Measured properties

compound	unit cell volume (experimental) [Å³]
Fe3O4 (Fd-3m, 56 atoms per cell)	590.6
Co2ZrSn (AlCu2Mn type, Fm-3m, 16 atoms per cell, powder)	242.2
CeO2 (fluorite type, Fm-3m, 12 atoms per cell)	158.3
HgI2 (Cmc21, 12 atoms per cell, diffraction)	489
H12PbC3Br4N2 (P212121, 88 atoms per cell, 100 K, diffraction)	1211
Mg(AlGe)2 (P-3m1, 5 atoms per cell, X-ray powder diffraction)	99.63
Rb2TiGe3O9 (P-3c1, Z = 6, diffraction)	1307
KGaO2 (Pbca, Z = 16, diffraction)	964.3